Simulation summary

## K4ThO4 in C2/m, monoclinic
DFT-PBEsol results
computed band gap: 1.49 eV

## PdAuF4 in C2/c
DFT-HSE06 results
computed band gap: 0.00 eV

## LaInTeSe in Pm, monoclinic, with the lattice vectors of LaAlTeSe
M06-HF results
remark: doubtful: a control may not isolate what it is meant to, or may not be quite as described
computed band gap: 4.55 eV

## Sr3Zn2Sb4 in C2/m, monoclinic
r²SCAN+rVV10 results
computed band gap: 0.00 eV

## C17H15BrOS in P21, monoclinic
DFT-HSE06 results
computed band gap: 3.32 eV

## CaMgSe2 in R-3m, on the lattice of CaMgS2
ωB97X results
computed band gap: 7.51 eV

## diamond-cubic Ge in Fd-3m, cubic
PBEsol+SOC results
computed band gap: 0.00 eV

## Co2Au10InSn3 in Cm, monoclinic, NSP calculation
DFT-HSE06 results
remark: doubtful: it relaxed to a cell whose proportions differ from the given one's by over 8%
computed band gap: 0.00 eV

## LiScTe2 in R-3m, rhombohedral
an optimally tuned hybrid with spin-orbit coupling results
computed band gap: 1.22 eV

## ordered Cd0.25Hg0.75S0.25Te0.75 in Amm2, orthorhombic, +0.8% (001) biaxial strain
DFT-PBEsol results
computed band gap: 0.00 eV

## RhPdNi2Ge2 in P4mm, tetragonal
DFT-HSE06 results
computed band gap: 0.00 eV

## CaMg3Zn in P21/m
DFT-HSE06 results
computed band gap: 0.00 eV

## Sr4LaMn5O15 in C2/m, monoclinic
DFT-HSE06 results
computed band gap: 0.79 eV

## NaYAg2Cl6 in R3, rhombohedral, external pressure of 6 GPa
DFT-HSE06 results
computed band gap: 4.61 eV

## MnAlGe in Pnma
DFT-r2SCAN results
computed band gap: 0.00 eV
experiment: MnAlGe (P4/nmm): band gap = 0 eV (metallic, no gap)

## Ni8Co3Sn(PO4)8 in P1
r²SCAN+U results
computed band gap: 2.40 eV

## CaLaNi2Si4 in Amm2, orthorhombic, +2% (100) biaxial strain
DFT-HSE06 results
computed band gap: 0.00 eV

## cubic AlF3
DFT-HSE06 results
computed band gap: 10.10 eV
experiment: AlF3 (R-3c): band gap = 11.0 eV (approximate value)

## Hf3VN4 in P-6m2, hexagonal, with the lattice vectors of Hf3NbN4
DFT-HSE06 results
computed band gap: 0.00 eV

## Sc3NiC4(100) slab in Immm, orthorhombic, thickness t = 5.1 Å
DFT-r2SCAN results
computed band gap: 0.00 eV
experiment: bulk Sc3NiC4 (Immm): band gap = 0 eV (a metal, no gap)

## orthorhombic tridymite (SiO2) in C2221, orthorhombic, -2% (100) biaxial strain
HISS results
computed band gap: 8.54 eV
experiment: unstrained SiO2 (phase not stated): band gap = 9.0 eV (300 K)

## Ca3HgBr8 in R-3m, rhombohedral
DFT-HSE06 results
computed band gap: 2.83 eV

## HgBe2Te3 in Fdd2, orthorhombic
DFT-HSE06 results
computed band gap: 2.13 eV

## VS in Cmcm
DFT-HSE06 results
computed band gap: 2.41 eV

## HfTeSe4 in P2/m
DFT-HSE06 results
computed band gap: 1.20 eV

## Sr4Bi6O19 in I23, cubic
DFT-HSE06 results
computed band gap: 1.53 eV

## Cs2SnBrCl5 in I4mm, tetragonal
G0W0 with spin-orbit coupling results
computed band gap: 4.97 eV

## Sr3W2O9 in C2/c, monoclinic
DFT-r2SCAN results
computed band gap: 3.31 eV

## Mg2Ni in I4/mcm, tetragonal
WC results
computed band gap: 0.00 eV

## Fr2RbYbF6 in Fm-3m, cubic
DFT-HSE06 results
computed band gap: 6.78 eV

## CaZnCl4 in I41/a, tetragonal
DSH results
computed band gap: 7.57 eV

## Zr2CuB2 in Cmmm, orthorhombic
DFT-r2SCAN results
computed band gap: 0.00 eV